Computed values

Calculations on Ga3PdRu2Sc3 (space group P-62m) with DFT-r2SCAN yield a quadrupole coupling size (Ru) of 64.5 MHz, a highest NQR line (Ru) of 19.3 MHz, a field gradient Vzz (Pd) of 6.85 ×10²¹ V/m², a field gradient's asymmetry (Pd) of 0.00, a quadrupole coupling size (Pd) of 109 MHz and a highest NQR line (Pd) of 32.8 MHz.
With r2SCAN+U, we obtain for Ti9Ni7O24 (space group P1) a bulk modulus of 199 GPa.
With DFT-PBEsol, we obtain for FrBiN2 (space group Fd-3m) (on the lattice of FrNbN2) a lowest optical phonon at the zone centre (negative if imaginary) of -336.8 cm⁻¹.
Calculations on C28H26N4O4 (space group P-1) with r2SCAN+rVV10 yield a mean Bader charge (C) of 0.22 e, a mean Bader charge (H) of 0.12 e, a mean Bader charge (O) of -1.25 e and a mean Bader charge (N) of -1.08 e.
Calculations on Mn2AgK3Cl9 (space group P-3m1) with r2SCAN+U+rVV10 yield a nearest neighbours (Mn–Cl) of 2.42 Å, a nearest neighbours (Ag–Cl) of 2.58 Å and a nearest neighbours (K–Cl) of 3.50 Å.
With DFT-r2SCAN, we obtain for MgCs2H4 (space group I4/mmm) ((100)-plane biaxial strain: +1.2%) a lattice constant c of 15.02 Å, a density of 3.509 g/cm³, a mean distance to the nearest neighbour of 2.320 Å, a shortest distance from Mg to its first shell of neighbours of 1.943 Å, a longest distance from Mg to its first shell of neighbours of 2.172 Å and a strain normal to the (100) plane of -0.624 %. Experiment gives unstrained MgCs2H4 (I4/mmm) a = 4.326, c = 14.76 Å (X-ray and neutron powder diffraction at ambient conditions).
With DFT-r2SCAN, we obtain for Sr11C2N10 (space group P4_2/mnm) a field gradient Vzz (C) of -3.94 ×10²¹ V/m² and a field gradient's asymmetry (C) of 0.02.
Calculations on Ru6NbSc5 (space group Immm) with DFT-r2SCAN yield a unscreened plasma energy of free electrons of 5.84 eV, a least unscreened plasma energy over polarisations of 5.60 eV, a lowest plasmon of 11.33 eV, a sunlight absorbed by an opaque piece of 43 %, a daylight through a 10 nm film of 24 % and a width of hyperbolic range of 0.00 eV.
With DFT-r2SCAN, we obtain for Sn2Pd6Ge (space group P-62m) a states at the Fermi level per eV per atom of its element (Pd 4d) of 0.12, a states at the Fermi level per eV per atom of its element (Sn 5s) of 0.061, a states at the Fermi level per eV per atom of its element (Sn 5p) of 0.26, a states at the Fermi level per eV per atom of its element (Ge 4s) of 0.039 and a states at the Fermi level per eV per atom of its element (Ge 4p) of 0.22.
Calculations on GaAu3Ca (space group Pa-3) with DFT-r2SCAN yield a states at the Fermi level of 0.32 per eV per atom.
With r2SCAN+rVV10, we obtain for BiSb3Se6 (space group P21/m) (at 300 K) a median free path (heat carriers) of 3.6 nm, a median speed (heat carriers) of 1.2 km/s and a median lifetime (heat carriers) of 3.0 ps.
With DFT-HSE06, we obtain for Sr2AcTaN4 (space group Pmn21) a calculated least direct gap of 2.52 eV, a calculated band gap with spin-orbit coupling of 2.46 eV and a calculated least direct gap with spin-orbit coupling of 2.48 eV.
Calculations on TaV5S2 (space group Immm) with DFT-r2SCAN yield a net moment of 0.0 μB per atom.
With DFT-r2SCAN, we obtain for Cr4GaAgS8 (space group F-43m) (T = 300 K) a cubic forces at classical thermal displacements percent of harmonic of 17, a four phonon percent of heat carrying phonons scattering of 7 and a tunnelling percent of conductivity of 2.
Calculations on Pb3Bi2S6 (space group C2/m) with r2SCAN+rVV10 yield a vibrational free energy (50 K) of 23 meV/atom, a vibrational free energy (100 K) of 16 meV/atom, a vibrational free energy (200 K) of -11 meV/atom, a vibrational free energy (298 K) of -50 meV/atom, a vibrational free energy (600 K) of -211 meV/atom and a vibrational free energy (1000 K) of -484 meV/atom.
With DFT-r2SCAN, we obtain for PdNiHf2 (space group C2/m) a states at the Fermi level per eV per atom of its element (Hf 5d) of 0.68, a states at the Fermi level per eV per atom of its element (Ni 3d) of 0.23 and a states at the Fermi level per eV per atom of its element (Pd 4d) of 0.10.
With DFT-r2SCAN, we obtain for CaO3 (space group Aea2) ((001)-plane biaxial strain: +0.5%) a lowest optical phonon at the zone centre (negative if imaginary) of 90.08 cm⁻¹, a mean electronic relative permittivity of 3.001 and a long-wavelength refractive index (mean over directions) of 1.732.
Calculations on the C 1s core level of Pu2C3-type Y2C3 (reference: graphite, in space group 194) with DFT-r2SCAN yield a binding energy from the Fermi level of 282.69 eV, a binding energy shift of -1.71 eV, an initial state part of the shift of -0.37 eV and a screening part of the shift of -1.34 eV.
Calculations on RbRhSeS (space group R3m) with DFT-HSE06 yield a calculated band gap of 2.0 eV.
Calculations on Zn8PdIr2 (space group Cmmm) with DFT-r2SCAN yield a reflectance (450 nm) of 51 %, a reflectance (550 nm) of 59 %, a reflectance (633 nm) of 62 % and a reflectance (650 nm) of 63 %.
With DFT-r2SCAN, we obtain for the (001) face of GaCo5Mn4 (space group P4/mmm) (terminated by a half-occupied layer of Ga over Co) a moment within spheres of topmost atoms (Co) of 1.82 μB and a moment within spheres of topmost atoms (Mn) of 3.30 μB.
Calculations on a Sc_Ca center in cotunnite-type CaF2 (in the growth regime where the defect forms most readily) with r2SCAN with HSE06 band edges yield a formation energy with Fermi level in mid gap of -1.69 eV.
Calculations on Ca5Si2Te2 (space group Cmce) with r2SCAN+rVV10 yield an electron density of states mass of 2.9 m_e, an effective density of conduction states at 300 K of 1.3e+20 per cm³, a distance to the next conduction band of 0.00 eV, a hole mass of 3.4 m_e, a hole density of states mass of 10 m_e and an effective density of valence states at 300 K of 8e+20 per cm³.
With r2SCAN+rVV10, we obtain for SrTlLiBr4 (space group P2_1/m) an energy of formation of -1.8 eV per atom.
Calculations on a Va_Sn center in Sn2Ba3 (space group P4_32_12) with r2SCAN with HSE06 band edges yield a transition level above valence band (+2/+1) of 0.68 eV, a transition level below conduction band (+2/+1) of 0.07 eV, a transition level above valence band (+1/0) of 0.73 eV and a transition level below conduction band (+1/0) of 0.02 eV.
Calculations on Tl on Pb's site in Pb5O4(SO4) (space group P21/c) (site 4e at 0.38 0.06 0.62) with DD-RSH-CAM yield a transition level above valence band (+1/-1) of 1.34 eV and a transition level below conduction band (+1/-1) of 2.91 eV.
With DFT-HSE06, we obtain for bct In (-1% strain applied along the [001] axis) a density of states within about 0.2 eV of the Fermi level of 0.382 states/eV per atom and a mean Fermi velocity of 17.27 10⁵ m/s.
With MACE-MPA-0+D3(BJ) (machine-learned potential), we obtain for PtK2P2 (space group Cmcm) (remark: doubtful: it relaxed to a cell whose proportions differ from the given one's by over 8%; without LO-TO splitting) a top optical phonon of 430 cm⁻¹.
With DFT-r2SCAN, we obtain for Sn2Au2Sr (space group P2_1/m) an absorption of a small sphere in water (400 to 700 nm) of 21 μm²/μm³ and an absorption of a small sphere in water (700 to 1350 nm) of 6.0 μm²/μm³.
With DFT-r2SCAN, we obtain for BiAg5S6 (space group C2/m) a wavelength (dip in reflectance) of 490 nm and a reflectance (dip in reflectance) of 25 %.
With r2SCAN+U, we obtain for U3LiO8 (space group Amm2) (T = 300 K) a median speed (heat carriers along the best direction) of 3.6 km/s and a median lifetime (heat carriers along the best direction) of 7.3 ps.
Calculations on PdK2RbF6 (space group P2_1/c) with DFT-r2SCAN yield a quadrupole coupling size (K) of 3.16 MHz and a highest NQR line (K) of 1.66 MHz.